compound, symmetry, system, method, remark, volume [Å³/atom], measured
MnAu6Ge, I4/mmm, -, DFT-r2SCAN, -, 17.5, -
cubic BSb, -, -, HSE06+D3, -, 17.2, -
orthorhombic ordered Cd0.5Hg0.5Se0.5Te0.5, "I2_12_12_1, #24", -, DFT-r2SCAN, -, 32.2, -
orthorhombic ordered FrMnBr0.5Cl2.5, "Amm2, #38", -, DFT-r2SCAN, not the ground state, 30.8, -
α-Al2O3, "R-3c, #167", -, AM05, -, 8.6, volume 8.48 Å³/atom (diffraction)
monoclinic sodium vanadium oxide (NaV2O4), "C2/c, #15", -, DFT-PBE, -, 11.8, "volume 11.58 Å³/atom (293 K, diffraction)"
cubic strontium hafnium platinum oxide (Sr2HfPtO6), "Fm-3m, #225", 10 GPa, DFT-r2SCAN, -, 12.4, -
Ba2Sr2Zn, P4/mmm, -, PET-OMat-S (machine-learned potential), -, 52.8, -
trigonal ordered K0.25Na1.75O, "P3m1, #156", -, B3PW91, -, 21.3, -
orthorhombic ordered YNi4Si0.5Ge0.5, "Immm, #71", "(001) biaxial strain, ε = -1%", PET-MAD-S 1.6 (machine-learned potential), -, 13.3, -
trigonal potassium strontium promethium chloride (KSrPmCl6), "P-31c, #163", -, r2SCAN+rVV10, -, 32.6, -
Y5ScPd6, Immm, -, DFT-r2SCAN, -, 20.8, -
TiAg, Pmma, +2.4% biaxial strain in the (010) plane, HSE03, -, 17.9, unstrained TiAg (P4/mmm): volume 17.17 Å³/atom (diffraction)
tetragonal zinc aluminum sulfide (Zn5Al2S8), "I-4m2, #119", -, DFT-r2SCAN, -, 20.1, -
tetragonal zinc indium tin nitride (ZnIn2SnN4), "I-4, #82", -, DFT-r2SCAN, -, 14.5, -
orthorhombic strontium gallium oxide (SrGa2O4), "Ama2, #40", -, DFT-r2SCAN, -, 14.7, SrGa2O4 (P21/c): volume 14.42 Å³/atom (diffraction)
tetragonal Ti2Mn2VFeAl2, "P-4m2, #115", -, PET-OMat-S (machine-learned potential), -, 13.6, -
monoclinic lithium nickel aluminum oxide (Li2NiAlO4), "P2/m, #10", -, r2SCAN+U, -, 8.2, -
PbGa2Se2S2, Cccm, -, r2SCAN+rVV10, -, 24.6, -
Nb6Si2BC, C2/m, -, PET-OMat-S (machine-learned potential), -, 14.9, -
sternbergite (AgFe2S3), "Cmce, #64", -, DFT-r2SCAN, -, 20.6, volume 20.36 Å³/atom (diffraction)
BaPtPb3, I4mm, -, DFT-HSE06, -, 29.8, -
orthorhombic strontium gold oxide (Sr3Au2O4), "Pmmn, #59", -, DFT-r2SCAN, -, 18.0, -
monoclinic TmO(OH), "P2_1/m, #11", -, DFT-r2SCAN, -, 10.4, -
tetragonal scandium niobium oxide (ScNb2O6), "P4_2/mnm, #136", -, DFT-r2SCAN, -, 11.9, -
triclinic Nd(NO3)3·6H2O, "P-1, #2", -, r2SCAN+rVV10, -, 9.6, -
HfTiMoNi, P4mm, -, vdW-DF3-opt2, -, 15.6, -
orthorhombic intermetallic TiV2Ga, "Cmcm, #63", -, DFT-r2SCAN, -, 14.8, -
orthorhombic ordered BaScAs0.5P0.5, "Imma, #74", -, DFT-r2SCAN, -, 33.1, -
bcc Li, -, -, DFT-r2SCAN, -, 21.0, "volume 21.61 Å³/atom (293 K, diffraction)"
Cs4SSe, R-3m, -, DFT-r2SCAN, -, 47.9, -
triclinic Li2Fe5(PO4)4, "P-1, #2", -, r2SCAN+U, -, 11.7, -